DFT results

Formula & Space group & Case & measured & Theory & Remark & Calculated band-gap energy [eV] \\
\hline
La$_{15}$Ni$_{8}$O$_{32}$ & Cm & - & - & r2SCAN & - & 0.00 \\
AgCuIn2Se2Te2 & C2 & - & - & HSE06 & - & 0.82 \\
CuMnCr4Se8 & F-43m & - & - & HSE06 & - & 0.00 \\
BN & F-43m & - & band gap = 6.4 eV (zincblende, 300 K) & HSE06 & - & 5.81 \\
half-Heusler ErNiSb & - & - & - & HSEsol & doubtful & 0.26 \\
orthorhombic SiAs2 & Pbam & - & - & HSE06 & - & 1.48 \\
ScVO$_{4}$ & P2/c & 12 GPa & ScVO4 (I41/amd) at ambient pressure: optical gap = 3.49 eV (77 K, lowest band of the luminescence excitation spectrum) & HSE06 & - & 3.36 \\
K$_{2}$IrBr$_{6}$ & C2/m & - & - & r2SCAN & - & 0.00 \\
AlSCl7 & Pc & - & - & HSE06 & - & 4.02 \\
K4LiPu3O8 & C2/m & - & - & r2SCAN+U & - & 0.00 \\
V$_{8}$Au & I4/mmm & - & - & HISS & - & 0.00 \\
AsGaO2S & P4mm & - & - & HSE06 & - & 1.75 \\